{"formula": "Mn5 Ru6 Sb5", "sg": "I-4", "case": "elements: metals", "xc": "DFT (r2SCAN)", "lowest formation energy of an AB + BA antisite defect pair [eV]": 0.94}
{"formula": "Ag2Al2TeSe3", "sg": "C2", "case": "at 300 K", "xc": "r²SCAN+rVV10", "intragrain lattice thermal conductivity along a for a grain size of 100 nm [W/m-K]": 0.57, "phonon thermal conductivity in the b direction inside one 100 nm grain [W/m-K]": 0.60, "intragrain lattice thermal conductivity along c for a grain size of 100 nm [W/m-K]": 0.64}
{"formula": "Y3Fe6CoNi2", "sg": "R-3m", "xc": "DFT (r2SCAN)", "N(EF) [per eV per atom]": 0.57}
{"formula": "Mg2 Sn7 Te10", "sg": "P4/mmm", "case": "(110) surface", "xc": "r²SCAN+rVV10", "remark": "perhaps lowered by a distortion", "surface energy per unit area [J m⁻²]": 0.32}
{"formula": "Cd2 P4 Si1 Sn1", "sg": "I-4", "xc": "DFT (r2SCAN)", "low-frequency dielectric constant": 12.9}
{"formula": "Ge5 Ti1 U3", "sg": "P63/mcm", "xc": "DFT (r2SCAN)", "highest magnetic moment on any atom [Bohr magnetons]": 2.09, "saturation magnetisation μ_0M_s [T]": 0.14, "abs(P(EF)) [%]": 30, "min(E_non-FM) − EFM [meV per magnetic atom]": -31}
{"formula": "HgTe", "sg": "P3221", "case": "-3.6% uniaxial strain along [0001]", "xc": "DFT (r2SCAN)", "cell volume per atom [Å3/atom]": 32.5, "measured": "unstrained HgTe (F-43m): volume 34.01 Å³/atom (diffraction)"}
{"formula": "TiCoRhIr", "sg": "Pmmm", "xc": "DFT (r2SCAN)", "DOS(EF) (with SOC) [per eV per atom]": 0.66, "spin-orbit-corrected cohesive energy E_coh [eV atom⁻¹]": 5.80}